Gd$_2$Sc$_2$Tl$_2$O (space group I4/mmm) | r2SCAN | shortest Sc–O bond length: 2.22 angstrom | shortest Gd–O bond length: 2.68 angstrom | shortest Sc–Tl bond length: 3.08 angstrom
FeAgZn$_4$ (space group P4/mmm) | r2SCAN | magnetization: 0.38 T | spin polarization ratio at the Fermi level: -17 %
C$_{24}$H$_{30}$N$_6$O$_6$S$_2$ (space group P-1) | r²SCAN+rVV10 | C 2p PDOS per atom integrated over occupied states: 2.8 | DOS-weighted average of E − E$_{VBM}$ over occupied C 2p states: -5.03 eV | H 1s PDOS per atom integrated over occupied states: 0.6 | DOS-weighted average of E − E$_{VBM}$ over occupied H 1s states: -6.68 eV | O 2p PDOS per atom integrated over occupied states: 4.9 | DOS-weighted average of E − E$_{VBM}$ over occupied O 2p states: -3.93 eV
Fe2PtAl3 (space group P4/mmm), -1% uniaxial strain along [100] | PBEsol+DMFT | maximum PM-phase persistent d-shell moment: 0.348 Bohr magnetons | largest equal-time local magnetic moment of any d shell: 1.641 Bohr magnetons | quasiparticle mass renormalisation: 1.459
Y2Zn15Ga2 (space group R-3m) | r²SCAN, at 300 K with vibrations | mean atomic volume at T = 300 K (r²SCAN, lattice vibrations included): 15.95 Å³ per atom
La4Mn6O19 (space group I23) | r²SCAN+U | on-site magnetic moment m_Mn: 2.62 Bohr magnetons
SrSbAsO6 (space group P312), at 600 K | r2SCAN | median v$_g$ (heat carriers, lowest-κ direction): 1.8 km s⁻¹ | median phonon scattering time for heat-carrying modes in the direction of poorest heat conduction: 6.2 ps
ZnFeO(BO$_3$) (space group Pmc2$_1$) | r²SCAN+U | energy above the hull (EAH): 43 meV per atom | density: 4.79 g cm⁻³
Co$_2$Ir (space group Cmcm) | r2SCAN | E$_f$: 0.04 eV atom⁻¹
Zr$_2$CrRh (space group P4/mmm) | r2SCAN | ε$_1$ at 633 nm: -5.0 | optical dielectric constant (imaginary part, 633 nm): 24
antiperovskite Rb$_3$AuO (space group Pm-3m), CB electrons | r²SCAN with spin–orbit coupling (remark: The undoped crystal's own electrons and holes change the coefficient by 10 μV/K or more up to 10¹⁸ per cm³ at 300 K, up to 10²⁰ at 600 K and up to 10²⁰ at 900 K, and the second set's often at heavier doping and lower temperature too. Those values hang on the gap, and on giving electrons and holes the same relaxation time. r2SCAN usually makes a gap too narrow. HSE06 gives these bands a gap of 0.94 eV) | thermopower S with 1e+18 carriers/cm³ at 600 K: -98 μV/K | thermopower S with 1e+19 carriers/cm³ at 600 K: -121 μV/K | thermopower S with 1e+20 carriers/cm³ at 600 K: -164 μV/K | thermopower S with 1e+21 carriers/cm³ at 600 K: -62 μV/K
La$_9$Al$_3$O$_2$ (space group P-3m1) | r2SCAN | spectral width of the hyperbolic regime: 0.00 eV | mean ε2 over 800–2500 nm (interband only, no Drude term): 30
Cd3Pt on amorphous HfSiO4 | r²SCAN with HSE06 band edges (remark: a learned potential made the glass; doubtful) | hole barrier height: 4.67 eV
Al$_4$SnO$_7$ (space group Pmn2$_1$), indium dopant on a tin site | r²SCAN with HSE06 band edges | (0/+) defect level above the top of the valence band: 1.01 eV | (0/+) defect level below the bottom of the conduction band: 3.66 eV | (-/0) defect level above the top of the valence band: 2.37 eV | (-/0) defect level below the bottom of the conduction band: 2.30 eV
Zr$_3$NbN$_4$ (space group R-3m) | r2SCAN | imaginary dielectric function ε$_2$ (interband only) at 3 eV: 1.6 | imaginary dielectric function ε$_2$ (interband only) at 5 eV: 4.1
SrMg$_2$Cu (space group Cmcm) | r2SCAN | bare intraband plasma frequency ħω_p: 4.52 eV | smallest eigenvalue of the unscreened plasma frequency tensor: 3.60 eV | lowest plasmon energy ħω_pl: 10.15 eV | −ε′/ε″ (633 nm): 0.20 | solar absorptivity of the opaque material: 29 % | light transmittance τ$_v$ of a 10 nm layer: 25 %
Sr$_3$CrSbO$_7$ (space group I4mm) | r²SCAN+U | splitting between the top valence band and the next same-spin band: 0.31 eV
RaCrN$_3$ (space group P2$_1$/m) | r2SCAN | DOS(E$_F$) (with SOC): 0.11 per eV per atom
EuGa$_2$Sb$_2$O$_7$ (space group R32) | r2SCAN | europium electric field gradient (V$_{zz}$): -8.69 ×10²¹ V/m² | asymmetry parameter of the electric field gradient at Eu: 0.00 | Eu quadrupolar coupling magnitude: 190 MHz | highest pure quadrupole resonance frequency of europium: 56.9 MHz | gallium electric field gradient (V$_{zz}$): -0.65 ×10²¹ V/m² | asymmetry parameter of the electric field gradient at Ga: 0.00
ScTi$_2$Pd$_3$ (space group Cmmm) | r²SCAN with spin–orbit coupling | μ$_{orb}$ of Sc (spins ∥ a): 0.001 Bohr magnetons
C$_{34}$H$_{30}$O$_8$ (space group P-1) | r²SCAN+rVV10 | average volume of carbon atoms by Bader partitioning: 9.7 Å3 | average volume of hydrogen atoms by Bader partitioning: 6.7 Å3 | average volume of oxygen atoms by Bader partitioning: 16.3 Å3
CrTa$_2$S$_6$ (0001) surface (space group P-31m) | r²SCAN+rVV10 | work function φ: 5.33 eV
TlVO$_3$ (space group P-1) | r2SCAN | theoretical bandgap energy: 2.60 eV
CaMg$_8$Ga$_4$ (space group I4/mmm) | r2SCAN | spectral reflectance R(λ) at 450 nm: 76 % | spectral reflectance R(λ) at 550 nm: 74 % | spectral reflectance R(λ) at 633 nm: 76 % | spectral reflectance R(λ) at 650 nm: 76 %
orthorhombic LiCuVO$_4$ | r²SCANh | theoretical smallest valence-to-conduction band separation at the same k-point: 2.61 eV; vs measured: optical gap = 2.15 eV (single crystal, along b, ellipsometry on cooling)
GaSiAsTe (space group P3m1) | HSE06 | theoretical bandgap energy: 0.83 eV
Sn$_2$(OH)$_2$Cl$_6$·5H$_2$O (space group C2/c) | r²SCAN+rVV10 | energy separation between the two highest valence bands: 0.00 eV
VFe$_4$Al$_3$ (space group P4/mmm), platinum dopant on an iron site (14-fold site), substituted fraction x = 1/16 | PBEsol+DMFT | maximum PM-phase persistent d-shell moment: 0.574 Bohr magnetons | largest equal-time local magnetic moment of any d shell: 1.799 Bohr magnetons
Sc$_4$Ru$_2$Cu (space group R-3m) | r2SCAN | imaginary dielectric function ε$_2$ (interband only) at 3 eV: 13 | imaginary dielectric function ε$_2$ (interband only) at 5 eV: 11
SrHgUBr$_6$ (space group P-31c) | r²SCAN+rVV10 | average volume per atom: 39.8 Å³ per atom
Rh2Pt6Zn (space group C2/m) | r2SCAN | Rh 4d PDOS per atom integrated over occupied states: 8.3 | mean energy of the filled rhodium 4d states measured from the Fermi level: -2.61 eV | Pt 5d PDOS per atom integrated over occupied states: 8.9 | mean energy of the filled platinum 5d states measured from the Fermi level: -3.53 eV | Zn 3d PDOS per atom integrated over occupied states: 10 | mean energy of the filled zinc 3d states measured from the Fermi level: -7.21 eV
Ba$_2$HgSbP (space group P2$_1$/m) | HSE06 | theoretical smallest valence-to-conduction band separation at the same k-point: 0.76 eV | theoretical E$_{gap}$ with SO coupling: 0.66 eV | theoretical smallest direct gap including spin–orbit coupling (SOC): 0.75 eV